Simulation summary

Crystal & Symmetry & System & observed & Method & Remark & Result \\
\hline
orthorhombic Pd$_{3}$Te$_{2}$ (010)/t-ZrO$_{2}$ (001) & - & - & - & r²SCAN+rVV10 & this method failed a lab check: work of separation & work of separation 0.621 J/m² \\
NbMo5Pt2 & P-4m2 & neutral Nb vacancy, 32-atom cell & - & r²SCAN+SOC & - & density of states within about 0.4 eV of the Fermi level 0.959 states/eV per atom \\
Cs$_{2}$PdCl$_{4}$ & P4/mmm, tetragonal & temp. 300 K & - & r²SCAN+rVV10 & - & cubic forces at classical thermal displacements percent of harmonic 24; four phonon percent of heat carrying phonons scattering 14; tunnelling percent of conductivity 11 \\
BaIr2P2 & I4/mmm & - & - & DFT-r2SCAN & - & shear modulus 56.4 GPa; Young's modulus 144 GPa; Poisson ratio 0.28; density 9.70 g/cm³; hydrostatic bulk modulus 102 GPa; universal anisotropy index 1.8 \\
ZrPd & Cmcm & - & ZrPd (Cm): formation enthalpy = -122.6 kJ/mol (high-temperature mixing calorimetry at 1400 K) & B3LYP & - & formation energy -0.79 eV/atom \\
MnNiSb$_{4}$ & P2/m, monoclinic & - & - & DFT-r2SCAN & - & bulk modulus 66 GPa \\
KCu2Mg2V3O12 & C2/c & - & - & r²SCAN+U & - & field gradient Vzz (K) -2.16 ×10²¹ V/m²; field gradient's asymmetry (K) 0.21; quadrupole coupling size (K) 3.14 MHz; highest NQR line (K) 1.58 MHz; field gradient Vzz (Mg) 1.20 ×10²¹ V/m²; field gradient's asymmetry (Mg) 0.26 \\
bcc Sb & - & (100) slab & - & r²SCAN+rVV10 & perhaps lowered by a distortion & surface energy 0.20 J/m2 \\